First-principles data

| compound | space group | system | method | remark | result | measured |
|---|---|---|---|---|---|---|
| ScIrCuIn | F-43m, No. 216 | - | r2SCAN | - | interband contribution to ε2 at 3 eV 16; interband contribution to ε2 at 5 eV 12 | - |
| YSbS | I4/mmm, No. 139 | - | r2SCAN | - | bare conduction-electron plasma energy Ep 5.05 eV; minimum unscreened plasma energy over polarizations 0.55 eV; lowest plasmon energy ħω_pl 16.65 eV; solar absorptivity of the opaque material 48 %; spectral extent of optical hyperbolicity 0.87 eV | - |
| La2Au4Ga3Sb | P-4m2 | - | r2SCAN | - | Sb 5p PDOS at EF (states/eV/Sb atom) 0.37 | - |
| B7N2P4As | R3m, No. 160 | - | OFR2 | - | hole effective mass (harmonic mean over directions) 0.333 m0 | - |
| orthorhombic SrSnO3 | Pnma | - | r2SCAN | - | root-mean-square displacement of oxygen atoms along a at 298 K 0.090 Å; rms displacement of O along the b axis at 298 K 0.087 Å; rms thermal displacement of O atoms parallel to c at 298 K 0.084 Å | - |
| K2HgAuCl6 | C2/m, No. 12 | - | r2SCAN+rVV10 | - | average gold spin moment with its induced spin polarisation included 1 Bohr magnetons | - |
| InGa3Te2Se2 | R3m, No. 160 | - | HSE06+D3(BJ) | - | electron effective mass m* 0.12 m0 | - |
| HfRhZn11 | C2/m, No. 12 | - | r2SCAN | - | maximum ρλ over the transport axes 17.7 ×10⁻¹⁶ Ω m² | - |
| In2BiAs | I-42d, No. 122 | - | r2SCAN+rVV10 | without scattering by electrons | r2SCAN-BTE κl ∥ a at room temperature 4.72 W/(m K); lattice thermal conductivity along the b axis at room temperature (BTE, r2SCAN) 4.72 W/(m K); phonon thermal conductivity along the c axis at room temperature from r2SCAN Boltzmann transport calculations 4.71 W/(m K); κL (avg., isotopically pure, 300 K, r2SCAN-BTE) 4.72 W/(m K); r2SCAN Boltzmann-transport lattice thermal conductivity κl along the best-conducting direction at room temperature 4.72 W/(m K) | - |
| Y2Ti4O11 | C2/c, No. 15 | at 600 K | r2SCAN | - | upper cut-off frequency enclosing 50% of the integrated spectral thermal conductivity κ(ω) for 100 nm grains 77 cm^-1; upper cut-off frequency enclosing 90% of the integrated spectral thermal conductivity κ(ω) for 100 nm grains 366 cm^-1 | - |
| Im-3m Li(110) on top of Fm-3m Co2MnGe(110) | - | - | r2SCAN+rVV10 | - | ideal work of separation 1.92 J/m²; shortest nearest-neighbor distance across the interface 2.42 Å; contact potential difference Φ(Li) − Φ(Co2MnGe) -1.44 eV | - |
| CrMnPtZn | F-43m, No. 216 | - | r2SCAN | - | shortest Cr–Mn distance 2.64 Å; shortest Mn–Pt distance 2.64 Å; shortest Pt–Zn distance 2.64 Å | - |
| Ce2O3 | P-3m1 | -4.5% biaxial strain in the (11-20) plane, other dimensions held | PBEsol | - | magnetization M 0.39 Bohr magnetons per atom | - |
| Si2TeS3 | Cm, No. 8 | - | LDA | - | electron effective mass m* 0.73 m0 | - |
| K2Cd(TeO3)2 | R-3m, No. 166 | - | r2SCAN | - | mean atomic volume 17.9 Å³ per atom | - |
| CaGa6Se10 | C2 | - | r2SCAN + SOC | - | SOC-induced valence-band spin splitting 0.00 meV; k-linear spin-splitting coefficient of the valence band 0.12 eV Å; conduction band spin-splitting energy 0.00 meV | - |
| CuMg2Ta2O8 | C2/c, No. 15 | - | r2SCAN | - | unsigned on-site spin magnetic moment (Cu, w/ SOC) 0.71 Bohr magnetons; net spin moment μS from a spin-orbit calculation 1.00 μB per formula unit | - |
| RbYS2 | P-3m1, No. 164 | - | HSE06 | - | ρ 3.584 g/cc; average distance from each atom to its closest neighbor 2.916 Å; cell length a 4.033 Å; length of lattice vector c 7.844 Å; average of the 6 shortest interatomic distances from the Rb site 3.366 Å | - |
| SrCaCu(PO4)2 | P-1, No. 2 | (001) slab, Sr-terminated, with 2 O beneath, from the bulk band edges | HSE06 | - | surface IP 6.61 eV | - |
| Cu2(CH4N2S)(CN)2 | P21, No. 4 | - | r2SCAN shifted to the HSE06 gap | - | direct absorption onset at α = 1 μm⁻¹ 3.61 eV; calculated absorption threshold measured from the band-gap energy 0.42 eV; direct absorption onset at α = 10 μm⁻¹ 4.23 eV; absorption coefficient at 589 nm from direct transitions 0.00 per μm; ideal solar cell efficiency for a 0.5 μm thick absorber with direct absorption only 0.7 % | - |
| K6U5V2O23 | P21/c, No. 14 | - | r2SCAN | - | main component Vzz of the EFG tensor at V 5.44 ×10²¹ V/m²; EFG asymmetry parameter η at the V site 0.07; absolute value of the nuclear quadrupole coupling constant of vanadium 6.84 MHz; position of the highest-frequency peak in the vanadium NQR spectrum 1.47 MHz | - |
| Mg4CuO5 | I4/mmm, No. 139 | bismuth at the copper position, 1 in 5 | PBEsol+DMFT | - | largest paramagnetic-state d-shell local moment at long times 0.557 Bohr magnetons; maximum short-time (τ = 0) d-shell moment 0.799 Bohr magnetons | - |
| Nb3MnFe8 | R3m, No. 160 | - | r2SCAN | - | bare plasma frequency ωpl 2.80 eV; rms electron group velocity at EF 2.35 ×10⁵ m/s; λ × ρ0 16.3 ×10⁻¹⁶ Ω m²; lowest free-carrier plasma energy 2.61 eV; maximum plasma frequency 2.89 eV; product of resistivity and electron mean free path along the most favourable axis 15.0 ×10⁻¹⁶ Ω m² | - |
| ScNiSn | P-62m, No. 189 | - | r2SCAN | - | surface energy γ of the lowest-energy face in its most stable termination 1.03 J/m² | - |
| BaSrFe2C6 | Fm-3m, No. 225 | on the lattice of BaSrFe2O6 | HSE06 | doubtful | lowest q = 0 optical phonon frequency ν_opt (minus sign if imaginary) -46.49 cm^-1 | - |
| Cd2ZnSe3 | Imm2, No. 44 | zinc-site vacancy | r2SCAN+rVV10 with HSE06 band edges | - | (-/2-) charge transition level above the VBM 0.87 eV; (-/2-) charge transition level below the CBM 0.84 eV | - |
| Mg4Ag2Ga3 | C2/m, No. 12 | - | r2SCAN | - | optical absorption per unit volume of a small spherical particle in water between 400 and 700 nm 7.6 μm²/μm³; optical absorption per unit volume of a small spherical particle in water between 700 and 1350 nm 2.4 μm²/μm³ | - |
| PbSe | P63/mmc, No. 194 | - | r2SCAN+rVV10 | - | formation enthalpy -0.57 eV per atom | PbSe (Fm-3m): formation enthalpy = -99.26 kJ/mol, or -0.5144 eV/atom (powder, oxide-melt solution calorimetry) |
| La2Al2GeS8 | Cmc21, No. 36 | - | r2SCAN | signs depend on the cell's orientation | piezoelectric matrix element d15 (strain-charge form) 0.9 pC/N; piezoelectric matrix element d24 (strain-charge form) 10.9 pC/N; piezoelectric matrix element d31 (strain-charge form) -2.9 pC/N; piezoelectric matrix element d32 (strain-charge form) -1.6 pC/N; piezoelectric matrix element d33 (strain-charge form) 13.4 pC/N | - |
| Ni2FeNbO6 | R3 | - | r2SCAN+U | - | vibrational free energy F_vib at T = 50 K 66 meV atom⁻¹; vibrational free energy F_vib at T = 100 K 65 meV atom⁻¹; vibrational free energy F_vib at T = 200 K 58 meV atom⁻¹; vibrational free energy F_vib at T = 298 K 43 meV atom⁻¹; vibrational free energy F_vib at T = 600 K -39 meV atom⁻¹; vibrational free energy F_vib at T = 1000 K -203 meV atom⁻¹ | - |
| Sc4SbTe3 | I4/mmm, No. 139 | - | r2SCAN | - | superconducting gap parameter Δ 0.038 meV; London penetration length 58 nm; coherence length ξ 2100 nm; Sommerfeld constant γ including the electron-phonon factor (1 + λ) 15 mJ/(K² mol of formula units); spin-summed density of states at the Fermi energy 0.56 per eV per atom; plasma frequency 4.0 eV | - |
| La2CoInBi | P4/mmm, No. 123 | - | r2SCAN+rVV10 | - | bare plasma frequency ωpl 3.58 eV; rms electron group velocity at EF 5.38 ×10⁵ m/s; λ × ρ0 21.9 ×10⁻¹⁶ Ω m²; lowest free-carrier plasma energy 3.24 eV; maximum plasma frequency 3.74 eV; product of resistivity and electron mean free path along the most favourable axis 20.1 ×10⁻¹⁶ Ω m² | - |